Calculated properties

monoclinic MgNiPt3S5O3 [Cm] | DFT (PBEsol) | volume 17 Å^3/atom
Ti6Bi2P [P-62m] | DFT (r2SCAN) | shear elastic modulus 50.4 GPa | tensile modulus 132 GPa | Poisson's ratio ν 0.31 | crystallographic density D_x 7.46 g/cc | K 115 GPa | elastic anisotropy (universal index) 0.30
orthorhombic WPt5 [Cmmm] | DFT (r2SCAN) | C44 86.1 GPa | C55 129 GPa | C66 109 GPa
trigonal HfInB [P-3m1] | DFT (r2SCAN) | crystallographic density D_x 10.33 g/cc | E_hull (compound itself excluded from the hull) 91 meV per atom | cohesive energy E_c 5.56 eV per atom | D(E_F) 0.47 per eV per atom
monoclinic CaV3O8 [P21/m] | r2SCAN+U | crystallographic density D_x 3.57 g/cc | E_hull (compound itself excluded from the hull) 56 meV per atom
AlAs(110) grown on Ca3WO6(10-1) | r2SCAN+rVV10 | work of separation 1.82 J/m² | shortest interatomic distance across the interface 1.76 Å | interface dipole potential step ΔV 1.76 eV
tetragonal MgCd2ZnSe4 [P-42m] | DFT (r2SCAN) | C13 47.26 GPa | C33 68.07 GPa | C44 26.61 GPa | ν_H 0.347 | longitudinal wave velocity of the polycrystalline aggregate 4.002 km/s | transverse sound velocity v_t of the polycrystalline aggregate 1.936 km/s
rhombohedral GeSb2Se4 [R3m] | HSE06+D3 | computed direct band gap 0.29 eV | computed electronic band gap E_g with SOC included 0.00 eV | crystallographic density D_x 6.00 g/cc | E_hull (compound itself excluded from the hull) 40 meV per atom
monoclinic La5Ga4 [C2/m] | DFT (r2SCAN) | La 5d PDOS at E_F (states/eV/La atom) 0.88 | La 4f PDOS at E_F (states/eV/La atom) 0.081 | Ga 4s PDOS at E_F (states/eV/Ga atom) 0.021 | Ga 4p PDOS at E_F (states/eV/Ga atom) 0.37
orthorhombic K2NaInAs2 [Ibam] | r2SCAN+rVV10 | K_0 25 GPa
tetragonal Sr2Nb2O5N [P4/mmm] | DFT (r2SCAN) | average atomic basin volume of strontium from Bader analysis 16.4 Å3 | average atomic basin volume of niobium from Bader analysis 9.4 Å3 | average atomic basin volume of oxygen from Bader analysis 13.1 Å3 | average atomic basin volume of nitrogen from Bader analysis 14.7 Å3
TiNbGe2Si2 [F222] | PBEsol+DMFT | computed energy gap 0.0 eV
ZrSe2 [P-6m2], layer: kind 2 of 3 | r2SCAN+rVV10 | energy per unit area required to peel a layer from the bulk 16.7 meV/Å^2 | energy cost per atom of exfoliating a layer 67 meV per atom | E_exf (lower-energy stacking) 17.8 meV/Å^2 | monolayer IP 6.66 eV
tetragonal Ti10CuSb5 [I422] | DFT (r2SCAN) | C11 240 GPa | C12 98.6 GPa | C13 69.4 GPa | C33 205 GPa | C44 57.6 GPa | C66 86.4 GPa
zinc-blende mercuric sulfide, uniaxially strained by -1.2% along [111] | DFT (PBEsol) | volume 25 Å^3/atom [experiment: unstrained HgS (F-43m): volume = 25.05 Å³/atom (diffraction)]
triclinic Na2TlBiI3Br3 [P1] | DFT (PBEsol) | average high-frequency dielectric constant 4.748 | direction-averaged n(0) 2.179